Be2Sn2P3As in C2, -1.2% biaxial strain in the (001) plane by DFT-PBEsol (remark: doubtful) => static dielectric constant 13.7
wolframite-type MgWO4 in P2/c, -1.5% uniaxial strain along [010] by RS-DDH => calculated smallest direct gap 5.631 eV; vs measured: unstrained MgWO4 (P2/c): band gap 4.95 eV (77 K, excitation threshold of thermally stimulated luminescence)
Np2SnF11 in Ibam by r2SCAN+U => electrons per atom (filled shells, Np 6d) 1.0, band centre from the Fermi level (filled shells, Np 6d) -6.23 eV, electrons per atom (filled shells, Np 5f) 3.8, band centre from the Fermi level (filled shells, Np 5f) -1.30 eV, electrons per atom (filled shells, Sn 5s) 0.6, band centre from the Fermi level (filled shells, Sn 5s) -9.65 eV
Zn5S2Se2Te in #44 by DFT (r2SCAN) (remark: without LO-TO splitting) => highest zone-center phonon frequency 308 cm-1
Co4BP3 in #6 by DFT (r2SCAN) => mean interband ε2 from 800 to 2500 nm 9.4
Ni2V4O9 in P1 by r2SCAN+U => shear modulus 89 GPa, Young's modulus 234 GPa
OsSbTe in #14 by DFT (r2SCAN) => electron Frohlich coupling 0.497, electron polaron binding 13 meV, electron polaron mass 1.3 m_e, hole Frohlich coupling 0.636, hole polaron binding 17 meV, hole polaron mass 1.8 m_e
AuCu2 in #12 by DFT (r2SCAN) => formation energy -0.02 eV/atom